With HSE12s, we obtain for As$_{2}$NiPdZn$_{2}$ (space group P$\bar{4}$m2, No. 115) (uniaxial strain ∥ [100]: -0.75%) a volume per atom of 16 A^3/atom. Calculations on α-KrF2 (space group I4/mmm) with r²SCAN+rVV10 yield a volume per atom of 18 A^3/atom. With optB88-vdW, we obtain for AgAl$_{2}$LiS$_{4}$ (space group I$\bar{4}$, No. 82) a volume per atom of 21 A^3/atom. Calculations on O$_{3}$W (space group P6/mmm, No. 191) with r2SCAN yield a volume per atom of 11 A^3/atom. In the lab, O3W (P21/c) shows a volume of 13.24 Å³/atom (diffraction). With r2SCAN, we obtain for BN$_{4}$Zr$_{5}$ (space group I4/m, No. 87) a volume per atom of 13 A^3/atom. Calculations on CuScSi (space group P$\bar{6}$2m, No. 189) with r2SCAN yield a volume per atom of 15 A^3/atom. Calculations on NbNi$_{4}$ (space group Imma, No. 74) with r2SCAN yield a volume per atom of 12 A^3/atom. Calculations on Al$_{3}$As$_{6}$Ga$_{2}$In (space group P3m1, No. 156) with PBEsol+D3(BJ) yield a volume per atom of 23 A^3/atom. Calculations on AlB$_{2}$Fe$_{5}$Mn$_{2}$ (space group P4/mbm, No. 127) with r2SCAN yield a volume per atom of 10 A^3/atom. With r2SCAN, we obtain for As$_{2}$B$_{5}$P$_{3}$ (space group C2, No. 5) a volume per atom of 12 A^3/atom. With r²SCAN+U, we obtain for NiAl2O4 (space group Imma) a volume per atom of 9 A^3/atom. With r²SCAN+rVV10, we obtain for FrRbAg2Te2 (space group P-3m1) a volume per atom of 36 A^3/atom. Calculations on Rb2LaSbTe3S (space group Pm) with PET-OMat-S+D3(BJ) (machine-learned potential) yield a volume per atom of 36 A^3/atom. With PET-OMAD-S (machine-learned potential), we obtain for AgAl$_{3}$ (space group Pmmn, No. 59) a volume per atom of 16 A^3/atom. With MACE-MPA-0+D3(BJ) (machine-learned potential), we obtain for CdHg$_{2}$Se$_{3}$ (space group Cmc2$_{1}$, No. 36) a volume per atom of 29 A^3/atom. Calculations on As$_{6}$Na$_{2}$Si$_{7}$ (space group P2$_{1}$/m, No. 11) with r²SCAN+rVV10 yield a volume per atom of 23 A^3/atom.